{"formula": "V2Ru4ZnSi", "sg": "P4/nmm", "case": "2 + 2 superlattice", "xc": "r2SCAN meta-GGA", "cell volume per atom [A^3/atom]": 13}
{"formula": "NiAs-type cobalt monoantimonide", "xc": "r2SCAN meta-GGA", "cell volume per atom [A^3/atom]": 17, "measured": "volume 17.03 Å³/atom (diffraction)"}
{"formula": "tetragonal ZrRh2Li", "sg": "#123", "xc": "SOGGA11", "cell volume per atom [A^3/atom]": 15}
{"formula": "orthorhombic Ba2IrCuAl4", "sg": "#38", "xc": "GGA-PBEsol", "cell volume per atom [A^3/atom]": 23}
{"formula": "tetragonal SmAlGe", "sg": "#109", "xc": "r2SCAN meta-GGA", "cell volume per atom [A^3/atom]": 22}
{"formula": "cubic CaZrF6", "sg": "Fm-3m", "xc": "HSEsol", "cell volume per atom [A^3/atom]": 19}
{"formula": "NaYCoWO6", "sg": "P21", "xc": "r²SCAN+U", "cell volume per atom [A^3/atom]": 12}
{"formula": "monoclinic Zn15Ni13Co2O30(OH)2", "sg": "#8", "xc": "r²SCAN+U", "cell volume per atom [A^3/atom]": 9}